Calculated properties

Mg-Rh-Al compound Mg2RhAl3 in R-3m, rhombohedral, at 5 gigapascals
functional: HSE03
electronic DOS in a window of about ±0.2 eV centered on the Fermi energy: 0.277 states/eV per atom

ZrNi4Sb in F-43m, +2.4% biaxial strain in the (001) plane
functional: PBEsol
electronic DOS in a window of about ±0.2 eV centered on the Fermi energy: 0.667 states/eV per atom
spin polarisation near the Fermi level: -32.14 %
largest atomic spin magnetic moment: 0.250 μ_B
energy relative to the unstrained structure: 8.371 meV/atom
mean in-plane stress σ_∥ (positive = tensile): 4.094 GPa

Mn2AlB2 MAB phase, (100) plane strained biaxially by +2.4%
functional: PBEsol+SOC
electronic DOS in a window of about ±0.2 eV centered on the Fermi energy: 0.530 states/eV per atom
largest atomic spin magnetic moment: 0.496 μ_B
largest magnitude of the atomic orbital moment μ_L: 0.007 μ_B
experiment: unstrained Mn2AlB2 (Cmmm): ordered moment = 0.71 μB (for Mn, 1.6 K, neutron powder diffraction)

ε-TaN in P-62m, hexagonal, at 4 gigapascals
functional: HSE06
electronic DOS in a window of about ±0.2 eV centered on the Fermi energy: 0.066 states/eV per atom

L12 PuPd3 in Pm-3m, cubic, (1 1 1) facet, 4.7 Å thick layer
functional: PBEsol
electronic DOS in a window of about ±0.2 eV centered on the Fermi energy: 6.438 states/eV per atom

Au8Al in C2/m, (100) surface, 8.8 Å film
functional: PBEsol
remark: doubtful
electronic DOS in a window of about ±0.2 eV centered on the Fermi energy: 0.284 states/eV per atom

hafnium boride (Hf3B4) in Immm, orthorhombic
functional: r²SCAN+D3(BJ)-ATM
electronic DOS in a window of about ±0.2 eV centered on the Fermi energy: 0.299 states/eV per atom

La-Pt compound La5Pt2 in C2/c, monoclinic, (0 0 1) facet, 3.6 Å thick layer
functional: WC
electronic DOS in a window of about ±0.2 eV centered on the Fermi energy: 1.692 states/eV per atom

BaYPdNiO5 in P4mm, tetragonal, at 7.5 gigapascals
functional: r²SCAN+rVV10
electronic DOS in a window of about ±0.2 eV centered on the Fermi energy: 0.250 states/eV per atom

niobium boride (Nb3B4) in Immm, orthorhombic
functional: WC
electronic DOS in a window of about ±0.2 eV centered on the Fermi energy: 0.303 states/eV per atom

Ca-La compound CaLa in P-3m1, trigonal
functional: LDA (VWN)
electronic DOS in a window of about ±0.2 eV centered on the Fermi energy: 1.634 states/eV per atom
mean Fermi velocity ⟨v_F⟩: 2.156 10⁵ m/s

AuInSTe in R3m
functional: PBEsol
electronic DOS in a window of about ±0.2 eV centered on the Fermi energy: 0.340 states/eV per atom